Q: What does r2SCAN meta-GGA give for NiAs-type SnCu [P63/mmc] (at 2 GPa)?
A: The lowest optical-branch frequency at the BZ center (negative for an imaginary mode) is 114.9 1/cm.

Q: What does DFT-LDA give for InGaO3 II (at 6 GPa)?
A: The mean atomic volume is 11.1 Å³ per atom.
In the lab, InGaO3 (P63/mmc) at ambient pressure shows a volume of 11.42 Å³/atom (diffraction).